DFT results

crystal & space group & case & theory & remark & result & experiment \\
\hline
AlGaS2Se & No. 36 & +0.8% biaxial strain parallel to (010) & DD-r²SCANH & - & theoretical lowest direct bandgap 3.723 eV & - \\
Pb5SnS2Te4 & No. 6 & under biaxial strain of -3.6% in the (100) plane, other dimensions fixed & GGA-PBEsol & doubtful: the gap is so narrow that the bands may be crossed or inverted & theoretical lowest direct bandgap 0.091 eV & - \\
C3H5AuClN & No. 11 & pressure: 1 GPa & r²SCANh & - & theoretical lowest direct bandgap 4.431 eV & - \\
Ag3AuTe2 & No. 214 & - & HSE06 & - & theoretical lowest direct bandgap 0.652 eV & band gap 0.58 eV (cubic petzite, powder, 300 K, UV-Vis-NIR diffuse reflectance) \\
BeLiAgGeS4 & No. 82 & - & GGA-PBEsol & - & theoretical lowest direct bandgap 1.234 eV & - \\
AgPS & No. 62 & pressure: 2 GPa & rSCAN & - & theoretical lowest direct bandgap 0.479 eV & - \\
2H-ZnS & - & - & LDA & - & theoretical lowest direct bandgap 2.199 eV & band gap 3.91 eV (2H, 2 K, gap at Gamma) \\
Sr2La2ZnW2O12 & No. 148 & in the Ba2La2ZnW2O12 lattice & HSE06 & - & theoretical lowest direct bandgap 4.729 eV & - \\
HgZn2Te3 & No. 156 & - & HSE06 & - & theoretical lowest direct bandgap 1.070 eV & - \\
Cs2Ag2ZrSe4 & No. 21 & - & HSE06 & - & theoretical lowest direct bandgap 3.233 eV & - \\
Zn2PN3 & No. 36 & under biaxial strain of +2% in the (001) plane, other dimensions fixed & TASK & - & theoretical lowest direct bandgap 4.340 eV & - \\
Li2CaPbCl6 & No. 146 & +3% strain along the [0001] axis, no transverse cell relaxation & r²SCAN+D3(BJ) & - & theoretical lowest direct bandgap 4.806 eV & - \\
K2TlCl3 & Immm & +0.5% biaxial strain in the (100) plane & DSH & - & theoretical lowest direct bandgap 6.646 eV & - \\
InGaSSe & No. 31 & - & GGA-PBEsol & doubtful: it relaxed to a cell whose proportions differ from the given one's by over 8% & theoretical lowest direct bandgap 1.282 eV & - \\
LaVO4 (001) & No. 88 & film 11.9 angstroms in thickness & HISS+SOC & - & theoretical lowest direct bandgap 5.349 eV & - \\
Mg2Cd2ZnTe5 & No. 119 & - & LDA & - & theoretical lowest direct bandgap 1.239 eV & - \\
CF5NS2 & No. 2 & pressure: 4.5 GPa & PBEsol+D3 & - & theoretical lowest direct bandgap 2.469 eV & - \\
AlP & No. 136 & +0.5% biaxial strain parallel to (100) & HSE06 & - & theoretical lowest direct bandgap 2.528 eV & unstrained AlP (zincblende, F-43m): smallest direct gap 3.62 eV (298 K) \\
Li2InCl3 & No. 115 & pressure: 4 GPa & HSE06 & - & theoretical lowest direct bandgap 3.955 eV & - \\
KICl2 & P63/mmc & - & HSE06 & - & theoretical lowest direct bandgap 3.197 eV & - \\
As2Se3 & No. 12 & uniaxial strain ∥ [100]: -3% & HSE06+D3(BJ) & - & theoretical lowest direct bandgap 0.975 eV; E_strained − E_unstrained 4.019 meV per atom; applied uniaxial stress (σ > 0 for tension) -2.122 GPa & unstrained As2Se3 (phase not stated): smallest direct gap 2.2 eV (single crystal, optical absorption and photoconduction) \\
CaTlInPbI6 & No. 146 & - & GGA-PBEsol & - & theoretical lowest direct bandgap 2.420 eV & - \\
SrZnO2 & R-3m & - & HSE06 & - & theoretical lowest direct bandgap 4.500 eV & SrZnO2 (Pnma): band gap 3.95 eV (nanostructure, optical absorption edge) \\
Cu2CdGeTe4 & No. 121 & - & evGW@r²SCAN & - & theoretical lowest direct bandgap 0.384 eV & - \\